Computed values

Task: estimate the r2SCAN meta-GGA result for Mn3Sn in Pm-3m.
Answer: average volume per atom 17 Å^3/atom
Measurements on Mn3Sn (P63/mmc) find a volume of 15.77 Å³/atom (diffraction).

Q: What does r2SCAN+rVV10 give for ikunolite (Bi4S3)?
A: The average volume per atom is 28 Å^3/atom.
Measurements on it find a volume of 27.83 Å³/atom (diffraction).

Task: estimate the r2SCAN+D3(BJ) result for WMo2S2Se4 in Cm ((001) plane strained biaxially by -2.4%).
Answer: average volume per atom 19 Å^3/atom

Q: What does SevenNet-l3i5 (machine-learned potential) give for Ga7P5Sb2 in R3m ((10-10) plane strained biaxially by +1.5%)?
A: The average volume per atom is 24 Å^3/atom.

Task: estimate the r2SCAN meta-GGA result for ZrRu2Ge in Fm-3m.
Answer: average volume per atom 15 Å^3/atom

Q: What does HSE03 give for Sc4BiTe4 in C2/m?
A: The average volume per atom is 28 Å^3/atom.

Q: What does r2SCAN meta-GGA give for ScRe2Os2B3C2 in P6_3/mmc?
A: The average volume per atom is 11 Å^3/atom.

Task: estimate the SevenNet-0 (machine-learned potential) result for Ni3HgGa2 in P4/mmm.
Answer: average volume per atom 13 Å^3/atom

Task: estimate the r2SCAN+D3(BJ)-ATM result for ordered Cs0.25K0.25Rb0.5MgP in I4mm ((100) plane strained biaxially by +2%).
Answer: average volume per atom 27 Å^3/atom

Q: What does r2SCAN meta-GGA give for a random alloy of Ti0.25Ta0.75B2 in P6/mmm?
A: The average volume per atom is 9 Å^3/atom.

Task: estimate the DFT (PBEsol) result for SbAsTe3 in P2_1/m.
Answer: average volume per atom 31 Å^3/atom

Q: What does vdW-DF-cx give for Sc4IrCu3 in P4/mmm?
A: The average volume per atom is 16 Å^3/atom.

Q: What does r2SCAN+rVV10 give for RbLiPbI4 in P2_1/m?
A: The average volume per atom is 39 Å^3/atom.

Task: estimate the r2SCAN+U result for Bi4Co3IO14 in Cm.
Answer: average volume per atom 13 Å^3/atom

Q: What does r2SCAN+U give for Cu2Mn(PO4)2 in P1?
A: The average volume per atom is 11 Å^3/atom.

Q: What does HSEsol give for MgCdZnO3 in R3m?
A: The average volume per atom is 13 Å^3/atom.

Task: estimate the r2SCAN meta-GGA result for V2RhPt5 in Amm2.
Answer: average volume per atom 14 Å^3/atom

Task: estimate the rigid-ion Morse (force field) result for CaZrSiGeO7 in P1 ((001) plane strained biaxially by -0.8%).
Answer: average volume per atom 13 Å^3/atom

Task: estimate the r2SCAN+rVV10 result for Hg3HfSe2Cl6 in P2_1/c.
Answer: average volume per atom 27 Å^3/atom
In the lab, it shows a volume of 27.10 Å³/atom (diffraction).

Task: estimate the r2SCAN+rVV10 result for Ni2Ir2S5 in C2/c.
Answer: average volume per atom 16 Å^3/atom

Task: estimate the r2SCAN meta-GGA result for Ca4Pd3Au in Pmm2.
Answer: average volume per atom 24 Å^3/atom

Q: What does r2SCAN meta-GGA give for Sc4Co2Ir in R-3m?
A: The average volume per atom is 18 Å^3/atom.

Q: What does r2SCAN meta-GGA give for YOs2B2 in Fddd?
A: The average volume per atom is 15 Å^3/atom.

Q: What does optB86b-vdW give for monoclinic TlGaSe2 in C2/c (remark: it relaxed far from the starting structure)?
A: The average volume per atom is 28 Å^3/atom.
When it is measured, the volume is 28.00 Å³/atom (diffraction).

Q: What does r2SCAN+D3(BJ)-ATM give for Zr2Pt2GaBi in I-42d ((110) plane strained biaxially by +2%)?
A: The average volume per atom is 22 Å^3/atom.

Q: What does SCAN give for Ta4AuC2As in P-6m2?
A: The average volume per atom is 14 Å^3/atom.

Q: What does r2SCAN meta-GGA give for InCdBiBr5Cl in P1?
A: The average volume per atom is 36 Å^3/atom.

Q: What does r2SCAN meta-GGA give for Al7P5Sb2 in R3m?
A: The average volume per atom is 23 Å^3/atom.

Task: estimate the r2SCAN meta-GGA result for SrPd4As2 in P4_2/mnm.
Answer: average volume per atom 18 Å^3/atom

Task: estimate the BEEF-vdW result for Ti6Mn3TlIn2 in Cmmm.
Answer: average volume per atom 17 Å^3/atom

Task: estimate the r2SCAN+rVV10 result for Mg6TiO8 in Fm-3m.
Answer: average volume per atom 10 Å^3/atom

Q: What does r2SCAN+rVV10 give for TiP2O6F2 in P-3m1?
A: The average volume per atom is 12 Å^3/atom.